First-principles data

With DFT-HSE06, we obtain for CoF2 (P42/mnm) a calculated smallest direct gap of 5.115 eV and a largest spin moment on one atom of 2.781 μB. Experimentally, it has an ordered moment of 2.57 μB (for Co, at a low temperature).

Calculations on zinc-blende BeSe (P = 5 GPa) with GW (G0W0@PBE) yield a calculated smallest direct gap of 6.162 eV. Measurements on BeSe (zincblende, F-43m) at ambient pressure find a smallest direct gap of 5.5 eV (direct gap at zone centre).

With rSCAN, we obtain for vacancy-ordered double perovskite Rb2PtCl6 a calculated smallest direct gap of 2.102 eV.

With HSEsol, we obtain for GaAs (sheared by +1.5% between the [110] and [001] axes) a calculated smallest direct gap of 1.125 eV. In experiments on unstrained GaAs (zincblende, F-43m), the band gap is 1.43 eV.

With DFT-HSE06, we obtain for the (11-20) surface of InGaS3 (R3c) (12.9 Å film) a calculated smallest direct gap of 2.477 eV. Experimentally, bulk InGaS3 (P61) has a band gap of 2.73 eV (imaging spectroscopic ellipsometry).

Calculations on the (100) surface of Sr4MgZnN4 (Cmmm) (5.4 Å film) with HSE06@PBE yield a calculated smallest direct gap of 1.151 eV.

Calculations on an ultrathin sheet of CdI2 (parallel-stacked bilayer with I directly above non-interfacial I) with HSE06@PBE yield a calculated smallest direct gap of 3.405 eV.

Calculations on ordered In0.25Sc0.25Al0.5N (R-3m) (lattice fixed to that of YScAl2N4) with DFT-PBE yield a calculated smallest direct gap of 2.219 eV.

Calculations on AlInO3 (R-3c) with PBE0@PBE yield a calculated smallest direct gap of 4.181 eV.

Calculations on 2H-SiC (P6_3mc) ([0001] axis strained uniaxially by +2.4%) with WC yield a calculated smallest direct gap of 4.040 eV. As measured, unstrained SiC (cubic, F-43m) has a smallest direct gap of 6.0 eV (300 K).

Calculations on ScIn2N3 (Cmc2_1) ([001] axis strained uniaxially by +1%) with DFT-r2SCAN yield a calculated smallest direct gap of 2.038 eV.

Calculations on inverse perovskite LiBaF3 ([001] axis strained uniaxially by +2%) with HSE06@PBE yield a calculated smallest direct gap of 8.733 eV. When unstrained LiBaF3 (Pm-3m) is measured, the band gap is 9.8 eV.

With DFT-r2SCAN, we obtain for HgH2 (P42/mnm) a calculated smallest direct gap of 3.574 eV.

Calculations on zinc-blende ZnS with DFT-PBEsol yield a calculated smallest direct gap of 2.082 eV. In experiments on it, the band gap is 3.8 eV (zincblende, direct).

Calculations on LiBGeO4 (I-4) (P = 6 GPa) with DFT (LDA) yield a calculated smallest direct gap of 5.115 eV.

With HSE06@PBE, we obtain for ordered Cd0.25Zn0.75Te (Cm) (-2.25% (001) biaxial strain, out-of-plane dimension fixed) a calculated smallest direct gap of 2.045 eV.